First-principles data

cubic Ti7NbN8 (Fm-3m, No. 225)
functional: r2SCAN
dν/dP of the highest-wavenumber mode: 3.5 cm-1/GPa
mode Grüneisen parameter of the highest-frequency phonon: 1.67
γ_min for phonon modes with ω ≥ 50 cm-1: 1.18
volumetric elastic modulus: 299 GPa

hexagonal Zr5AgSb3 (P6_3/mcm, No. 193)
functional: r2SCAN
dν/dP of the highest-wavenumber mode: 3.5 cm-1/GPa
mode Grüneisen parameter of the highest-frequency phonon: 1.64
γ_min for phonon modes with ω ≥ 50 cm-1: 0.6
volumetric elastic modulus: 121 GPa

orthorhombic dicobalt nitride (Pnnm, No. 58)
functional: r2SCAN
dν/dP of the highest-wavenumber mode: 3.9 cm-1/GPa
mode Grüneisen parameter of the highest-frequency phonon: 1.34
γ_min for phonon modes with ω ≥ 50 cm-1: 1.24
volumetric elastic modulus: 197 GPa

wurtzite indium antimonide
functional: r²SCAN+rVV10
dν/dP of the highest-wavenumber mode: 5.0 cm-1/GPa
mode Grüneisen parameter of the highest-frequency phonon: 1.28
γ_min for phonon modes with ω ≥ 50 cm-1: 0.6
volumetric elastic modulus: 45 GPa
experimental value: InSb (F-43m): bulk modulus 46.2 GPa

tetragonal Ba2YCu3O6
functional: r2SCAN
dν/dP of the highest-wavenumber mode: 7.1 cm-1/GPa
mode Grüneisen parameter of the highest-frequency phonon: 1.07
γ_min for phonon modes with ω ≥ 50 cm-1: 0.67
volumetric elastic modulus: 96 GPa
experimental value: bulk modulus 125 GPa (tetragonal, high-pressure X-ray diffraction)

BaLaCuO2(BO3) (P4bm)
functional: r2SCAN
dν/dP of the highest-wavenumber mode: 4.5 cm-1/GPa
mode Grüneisen parameter of the highest-frequency phonon: 0.42
γ_min for phonon modes with ω ≥ 50 cm-1: -0.06
volumetric elastic modulus: 114 GPa

rhombohedral Sr3Sc(BO3)3 (R-3, No. 148)
functional: r2SCAN
dν/dP of the highest-wavenumber mode: 6.6 cm-1/GPa
mode Grüneisen parameter of the highest-frequency phonon: 0.44
γ_min for phonon modes with ω ≥ 50 cm-1: -0.09
volumetric elastic modulus: 87 GPa

rhombohedral antimony (R-3m, No. 166)
functional: r²SCAN+rVV10
dν/dP of the highest-wavenumber mode: -3.5 cm-1/GPa
mode Grüneisen parameter of the highest-frequency phonon: -0.80
γ_min for phonon modes with ω ≥ 50 cm-1: -3.1
volumetric elastic modulus: 35 GPa
experimental value: bulk modulus 38.3 GPa (298 K, isothermal)

stannite-type copper zinc silicon sulfide
functional: r2SCAN
dν/dP of the highest-wavenumber mode: 6.6 cm-1/GPa
mode Grüneisen parameter of the highest-frequency phonon: 1.16
γ_min for phonon modes with ω ≥ 50 cm-1: -0.4
volumetric elastic modulus: 88 GPa

orthorhombic ZnGeN2 (Pna21)
functional: r2SCAN
dν/dP of the highest-wavenumber mode: 4.8 cm-1/GPa
mode Grüneisen parameter of the highest-frequency phonon: 1.14
γ_min for phonon modes with ω ≥ 50 cm-1: -0.1
volumetric elastic modulus: 186 GPa

tetragonal Al2GeO (I-42d, No. 122)
functional: r2SCAN
dν/dP of the highest-wavenumber mode: 7.5 cm-1/GPa
mode Grüneisen parameter of the highest-frequency phonon: 1.59
γ_min for phonon modes with ω ≥ 50 cm-1: -3.0
volumetric elastic modulus: 98 GPa

CaCO3-IIIb (P-1)
functional: r2SCAN
dν/dP of the highest-wavenumber mode: 7.8 cm-1/GPa
mode Grüneisen parameter of the highest-frequency phonon: 0.29
volumetric elastic modulus: 58 GPa
experimental value: CaCO3 (R-3c): bulk modulus 76.1 GPa (Brillouin spectroscopy)

orthorhombic WCo3 (Pmmn, No. 59)
functional: r2SCAN
dν/dP of the highest-wavenumber mode: 2.1 cm-1/GPa
mode Grüneisen parameter of the highest-frequency phonon: 1.73
γ_min for phonon modes with ω ≥ 50 cm-1: 1.16
volumetric elastic modulus: 235 GPa

orthorhombic calcium oxalate (Pmna, No. 53)
functional: r2SCAN
dν/dP of the highest-wavenumber mode: 8.7 cm-1/GPa
mode Grüneisen parameter of the highest-frequency phonon: 0.26
γ_min for phonon modes with ω ≥ 50 cm-1: -8.6
volumetric elastic modulus: 51 GPa

tetragonal Ta2VO6 (P4_2/mnm, No. 136)
functional: r²SCAN+U
dν/dP of the highest-wavenumber mode: 3.8 cm-1/GPa
mode Grüneisen parameter of the highest-frequency phonon: 0.91
γ_min for phonon modes with ω ≥ 50 cm-1: -5.5
volumetric elastic modulus: 206 GPa

monoclinic InAsS (P2_1/m, No. 11)
functional: r²SCAN+rVV10
dν/dP of the highest-wavenumber mode: 2.4 cm-1/GPa
mode Grüneisen parameter of the highest-frequency phonon: 0.48
γ_min for phonon modes with ω ≥ 50 cm-1: -0.2
volumetric elastic modulus: 59 GPa